Simulation summary

At the DFT-HSE06 level, MnTiWO6 (space group P-31c) shows a calculated least direct gap of 3.30 eV and a calculated band gap with spin-orbit coupling of 3.25 eV.
According to DFT-HSE06, Sr2CePtO6 (space group C2/m) has a calculated least direct gap of 3.32 eV, a calculated band gap with spin-orbit coupling of 3.04 eV and a calculated least direct gap with spin-orbit coupling of 3.10 eV.
According to DFT-HSE06, RbTlSnI4 (space group I4mm) has a calculated least direct gap of 1.13 eV, a calculated band gap with spin-orbit coupling of 0.91 eV and a calculated least direct gap with spin-orbit coupling of 0.91 eV.
According to HSEsol, chalcopyrite ZnGeSb2 has a calculated least direct gap of 0.62 eV, a calculated band gap with spin-orbit coupling of 0.40 eV, a density of 5.72 g/cm³ and an energy above competing phases of 18 meV/atom.
At the DFT-HSE06 level, C8H16Cl2O2Pt (space group C2/c) shows a calculated least direct gap of 4.36 eV, a calculated band gap with spin-orbit coupling of 4.11 eV and a calculated least direct gap with spin-orbit coupling of 4.14 eV.
At the DFT-HSE06 level, Ba5Ta2O9(O2) (space group C2/c) shows a calculated least direct gap of 4.67 eV, a calculated band gap with spin-orbit coupling of 4.63 eV and a calculated least direct gap with spin-orbit coupling of 4.64 eV.
At the DFT-HSE06 level, C7H15ClN2O (space group P21) shows a calculated least direct gap of 6.75 eV and a calculated band gap with spin-orbit coupling of 6.68 eV.
According to DFT-HSE06, Li6TiI8 (space group R-3m) has a calculated least direct gap of 2.78 eV and a calculated band gap with spin-orbit coupling of 2.73 eV.
At the r2SCAN+rVV10 level, Sr3ScBi3 (space group C2/m) shows a calculated least direct gap of 1.09 eV and a calculated band gap with spin-orbit coupling of 0.66 eV.
At the DFT-HSE06 level, MgZn2Te3 (space group Cc) shows a calculated least direct gap of 2.59 eV and a calculated band gap with spin-orbit coupling of 2.29 eV.
At the DFT-HSE06 level, alpha-Dy2S3 (remark: 4f levels left out) shows a calculated least direct gap of 1.34 eV. As measured, it has a band gap of 1.77 eV (orthorhombic).
According to DFT-r2SCAN, TlSH (space group Cmcm) has a calculated least direct gap of 1.46 eV and a calculated band gap with spin-orbit coupling of 0.79 eV.
At the DFT-HSE06 level, TlAsO4 (space group Cmcm) shows a calculated least direct gap of 2.45 eV and a calculated band gap with spin-orbit coupling of 2.05 eV.
According to DFT-HSE06, CsRb2UCl6 (space group P21/c) has a calculated least direct gap of 2.88 eV.
At the CAM-B3LYP level, wurtzite ZnO (space group P63mc) (on the r2SCAN structure) shows a calculated least direct gap of 5.60 eV. Measurements on ZnO (P63mc) find a band gap of 3.35 eV (hexagonal).
According to r2SCAN+U, Fe2O3 (space group Pna21) has a calculated least direct gap of 2.26 eV. In experiments on Fe2O3 (Pna21), the band gap is 2.1 eV (film, Tauc plot).